DFT results

Formula, Symmetry, System, Functional, Volume [Å3/atom], experimental value
δ-TiCu, "P4/mmm, tetragonal", -, r2SCAN, 14.0, volume = 14.08 Å³/atom (diffraction)
TiWP2, Imm2, -, r2SCAN, 14.7, -
actinium platinum arsenide Ac2PtAs, "P4/mmm, tetragonal", -, r2SCAN, 31.8, -
Ag-Cu-Au-In compound Ag3CuAu2In2, "Pmm2, orthorhombic", -, optB88-vdW, 18.6, -
Tl4(SeO3)(SeO4), Cm, -, r²SCAN+rVV10, 19.5, -
iridium selenide IrSe2, "P42/mnm, tetragonal", -, r2SCAN, 20.8, IrSe2 (Pnma): volume = 19.35 Å³/atom (diffraction)
K3ZnH5, I4/mcm, -, PBE, 17.9, volume = 17.83 Å³/atom (diffraction)
Cr2OF5, I-4m2, -, r²SCAN+U, 15.9, -
delafossite ScCuO2, "R-3m, rhombohedral", +2% biaxial strain in the (10-10) plane, PET-MAD-S 1.6 (machine-learned potential), 13.0, unstrained ScCuO2 (R-3m): volume = 12.75 Å³/atom (diffraction)
CoNiAl2, P4/mmm, -, MACE-MPA-0 (machine-learned potential), 11.8, -
cobalt chromium oxide CoCr5O9, "P-3, trigonal", -, r²SCAN+U, 9.5, -
potassium magnesium beryllium fluoride K2MgBeF6, "Fm-3m, cubic", -, r2SCAN, 11.2, -
ordered Si0.5Ge0.5, "Iba2, orthorhombic", -, SevenNet-l3i5 (machine-learned potential), 20.0, -
yttrium nickel oxide YNiO3, "Pm-3m, cubic", at 3 GPa, PBEsol, 9.9, -
nickeline (NiAs), P63/mmc, -, PET-OMat-S (machine-learned potential), 14.4, volume = 14.07 Å³/atom (diffraction)
orthorhombic NaTaO3, "Pnma, orthorhombic", -, r2SCAN, 11.7, volume = 12.54 Å³/atom (diffraction)